* ZnCdSeTe (Pmm2): PBE volume 29.4 Å³ per atom
* NbMoN2 (Pmm2): PET-OMat-S (machine-learned potential) volume 10.6 Å³ per atom
* sphalerite (ZnS): PBE+D3(BJ) volume 19.6 Å³ per atom [lab value: volume 19.84 Å³/atom (diffraction)]
* Ru5Rh (Pmm2), +3% uniaxial strain along [100]: PBE volume 14.0 Å³ per atom